Computed values

Q: What does MS2 give for the lead germanide PbGe₄ (R3m)?
A: The average DOS within approximately ±0.2 eV of the Fermi level is 0.101 states/eV per atom.

Q: What does PBEsol give for chalcopyrite MgSiP₂ (I4̄2d) (-1% uniaxial deformation along [110]) (remark: doubtful)?
A: The one-third of the trace of the high-frequency dielectric tensor is 8.872 and the long-wavelength refractive index n∞ averaged over polarisation directions is 2.979.
As measured, unstrained MgSiP2 (I-42d) has an electronic permittivity of 7.423 (single crystal, in the basal plane, ellipsometry).

Task: estimate the r2SCAN+rVV10 shifted to the HSE06 gap result for HgCN₂ (P2₁/c).
Answer: static index of refraction (electronic only) 2.11, high-frequency dielectric constant 4.46, refractive index at a wavelength of 589 nm 2.19, Δn (long-wavelength limit) 0.697, optical birefringence at 589 nm 0.782 and Abbe number 20

Task: estimate the r2SCAN result for the iron tin antimonide Fe₄SnSb₁₂ (Im3̄).
Answer: highest nuclear quadrupole resonance frequency of antimony 72.4 MHz